r²SCAN run on intermetallic Hf2ZrPt2 (P4/mbm, No. 127) finished: DOS(EF) (with SOC) = 0.89 per eV per atom, atomisation energy per atom including spin-orbit effects = 6.52 eV per atom
r²SCAN run on Hf6Ga2As (P-62m) finished: Hf–As nearest-neighbor distance = 2.68 angstrom, Hf–Ga nearest-neighbor distance = 2.78 angstrom
r2SCAN+rVV10 shifted to the HSE06 gap run on Gd3CBr5 (P-1) finished: real part of the refractive index at 589 nm with the electric field 21° off the b axis = 2.42, refractive index at 22° from [001] at a wavelength of 589 nm = 2.58, refractive index at 589 nm in a direction 38° from the a axis = 2.66
HSE06 run on Sr2MgGe2O7 (P-421m) finished: calculated direct gap Eg^dir = 5.58 eV
HSE06 run on indium scandium oxide InScO3 (R32, No. 155) finished: calculated band-gap energy = 4.51 eV
PBEsol run on magnesium beryllium carbide MgBeC (F-43m, No. 216) finished: effective mass of electrons = 0.28 m_e
LDA run on GdFe3(BO3)4 (gadolinium iron borate) (R32, No. 155) finished: formation energy from the elements = -2.31 eV per atom
r²SCAN run on TiTaCr4 (F-43m) finished: elastic constant C11 = 341 GPa, elastic constant C12 = 184 GPa, elastic constant C44 = 99.9 GPa
r²SCAN run on zinc scandium sulfide ZnSc2S4 (Pnma, No. 62) finished: elastic constant C11 = 123 GPa, elastic constant C12 = 49.9 GPa, elastic constant C13 = 54.7 GPa, elastic constant C22 = 124 GPa, elastic constant C23 = 51.2 GPa, elastic constant C33 = 147 GPa
r²SCAN run on calcium ruthenium germanide CaRu2Ge2 (I4/mmm, No. 139) finished: (1/ρ)(dρ/dT) at 300 K = 0.36 % per K, resistivity ρ at T = 77 K = 4.2 μΩ cm, 300 K resistivity of a 8 nm line along the most conductive of the three axes = 41 μΩ cm, current-weighted carrier mean free path ℓ (300 K) = 9.9 nm, Drude momentum relaxation time at 300 K = 21 fs, carrier thermal conductivity at 300 K according to the Wiedemann–Franz law = 28 W m-1 K-1
r2SCAN+rVV10 run on francium silver chloride Fr2AgCl7 (I4/mmm, No. 139) finished: calculated band-gap energy = 1.04 eV
r2SCAN+rVV10 run on C12H15N3O7S (P21) finished: energy above the convex hull = 154 meV atom⁻¹, cohesive energy (E_coh) = 4.83 eV per atom, density = 1.69 g cm⁻³
r2SCAN+rVV10 run on BiSF (P3m1) finished: conduction-band density-of-states effective mass = 0.43 m_e, conduction-band effective DOS at 300 K = 7e+18 cm^-3, ΔE to next CB = 2.17 eV, effective mass (holes) = 0.99 m_e, hole density-of-states effective mass = 2.7 m_e, valence-band effective DOS at 300 K = 1.1e+20 cm^-3
HSE06 run on K2Cu3O2Cl (R-3m, No. 166) finished: calculated band-gap energy = 3.15 eV
PET-OMat-S (machine-learned potential) run on WAs2 (tungsten diarsenide) (C2/m, No. 12), +2.4% biaxial strain in the (010) plane, other dimensions held finished: lowest q = 0 optical phonon frequency ν_opt (minus sign if imaginary) = 117.1 cm-1
PBEsol run on FeGa2Al6 (P-62m) finished: magnetic moment = 0.03 μB per atom
r2SCAN+rVV10 with HSE06 band edges run on CoAl(110)/Sr-terminated orthorhombic perovskite-structured SrHfO3(101) finished: Ec − EF at the interface = 2.13 eV
PBEsol run on GaGeSb (P-3m1, No. 164), neutral Ge-site vacancy (V_Ge), 24-atom cell, from the pure elements finished: formation energy = 1.71 eV
r2SCAN+rVV10 run on HfS1.256O0.744 (P-3m1), random alloy finished: alloy mixing energy E_mix = 26.6 meV atom⁻¹, interaction parameter Ω = 0.171 eV per shared site, density = 6.20 g cm⁻³, V/V_Vegard − 1 = 9.3 %
r2SCAN+rVV10 run on Ge8Te7Se (R3m, No. 160) finished: dω/dP of the highest-frequency phonon = 1.0 cm-1/GPa, mode Grüneisen parameter of the highest-frequency phonon = 0.17, minimum Grüneisen coefficient of vibrational modes with wavenumbers of at least 50 cm-1 = -1.1, volumetric elastic modulus = 34 GPa
r2SCAN+rVV10 run on Tl2NbBr4F2 (I4/mmm, No. 139) finished: ab-plane effective electron mass = 9.7 m_e, c-axis electron effective mass = 9.8 m_e
PBEsol run on In5As4Sb (Cm, No. 8), neutral As-site vacancy (V_As) (site 1 of 2), 30-atom cell, from the pure elements finished: formation energy = 2.33 eV
r²SCAN run on VSi2/Si(110) contact, with segregated Al finished: interfacial energy per unit area (γ_int) = 1.53 J/m^2
r²SCAN run on cobalt zinc silicide CoZn2Si (P4/nmm, No. 129) finished: volume per atom = 13.8 A^3/atom
r2SCAN shifted to the HSE06 gap run on CsP2AtO8 (C2/m, No. 12) finished: refractive index at 589 nm in a direction 30° from the a axis = 1.80, refractive index n along [010] at λ = 589 nm = 1.85, refractive index at 24° from [001] at a wavelength of 589 nm = 1.89
M06-2X run on BaSe3 (barium triselenide) (Cmcm, No. 63) finished: calculated band-gap energy = 3.08 eV [observed: BaSe3 (P-421m): band gap = 1.6 eV (powder, optical absorption edge)]
r²SCAN run on lanthanum yttrium oxide LaY3O6 (Ia-3, No. 206), (111) face, terminated by 3 O over 6 O, from the bulk band edges finished: conduction band minimum below the vacuum level = 1.20 eV
SCAN run on half-Heusler TiNiGe (F-43m, No. 216), +2.4% uniaxial strain along [111], other dimensions held finished: calculated minimum vertical band gap = 1.457 eV
PBEsol run on intermetallic FeCu3Ni3 (R3m, No. 160) finished: density of states within about 0.2 eV of the Fermi energy = 0.931 states/eV per atom, spin polarization ratio near the Fermi energy = -55.60 %, largest on-site spin moment = 2.424 μ_B
r2SCAN+rVV10 fit to orders run on GdBrCl (Pm) finished: magnon bandwidth from energy mapping = 80 meV, Weiss temperature θ from a fit to spin-configuration energies = 704 K, mean-field magnetic transition temperature from exchange constants fitted to the energies of spin configurations = 751 K
PBEsol run on Li4Mg2Sn2SeS7 (P1) finished: hole conductivity effective mass (directional harmonic mean) = 0.749 m_e, alloy formation enthalpy from the Pc parent compounds Li2MgSnS4 and Li2MgSnSe4 = 0.198 meV atom⁻¹
r²SCAN run on BaCaHfZrO6 (F-43m, No. 216) finished: mean Bader atomic volume of barium = 21.9 Å^3, mean Bader atomic volume of calcium = 14.2 Å^3, mean Bader atomic volume of hafnium = 9.6 Å^3, mean Bader atomic volume of zirconium = 9.7 Å^3, mean Bader atomic volume of oxygen = 14.5 Å^3